Simulation summary

* CuInTe<sub>2</sub>(103) [I-42d]/CuInO<sub>2</sub>(11-20) [R-3m] interface: r2SCAN+rVV10 work of separation 0.955 J/m², shortest interfacial contact distance 1.98 Å, interface dipole Δ 0.366 eV
* NbRh2Al3 in P4/mmm, -1% biaxial strain in the (001) plane: DFT (r2SCAN) minimum optical phonon frequency ω<sub>min</sub> at the Γ point (imaginary modes negative) 118.0 cm^-1
* amorphous Si91Mg9 oxynitride with 16% N: hybrid DFT (HSE06) (remark: a learned potential made the glass) calculated band gap (tail states included) 5.139 eV
* NiZrB<sub>4</sub> in Pbam: DFT (r2SCAN) Drude plasma frequency 2.98 eV, rms electron group velocity at E<sub>F</sub> 3.29 ×10⁵ m/s, product of resistivity and mean free path 19.8 ×10⁻¹⁶ Ω m², smallest principal plasma frequency 2.64 eV, ω<sub>p</sub>,max 3.47 eV, resistivity scaling figure of merit ρλ for the best axis 15.4 ×10⁻¹⁶ Ω m²
* Pt<sub>6</sub>NiCo in P4/mmm: DFT (r2SCAN) log-log slope of magnetic moment versus volume 1.25, bulk modulus of elasticity 246 GPa
* SnSc<sub>2</sub>As in Cmcm: DFT (r2SCAN) (remark: metallic, and in good metals electrons carry most of the heat) B/G ratio 1.73, longitudinal sound velocity 5.21 km s⁻¹, transverse sound velocity 2.98 km s⁻¹, Debye-averaged speed of sound 3.31 km s⁻¹, Debye characteristic temperature 350 K, κ<sub>min</sub> 0.78 W/(m·K)
* γ-Si3N4 in Fd-3m: optB88-vdW mean atomic volume 8 Å³/atom; vs experiment: Si3N4 (P63/m): volume 10.40 Å³/atom (295 K, diffraction)
* Al<sub>0.76</sub>Ti<sub>0.24</sub>O<sub>x</sub> glass: r2SCAN+rVV10 (remark: a learned potential made the glass) density 3.39 g/cm^3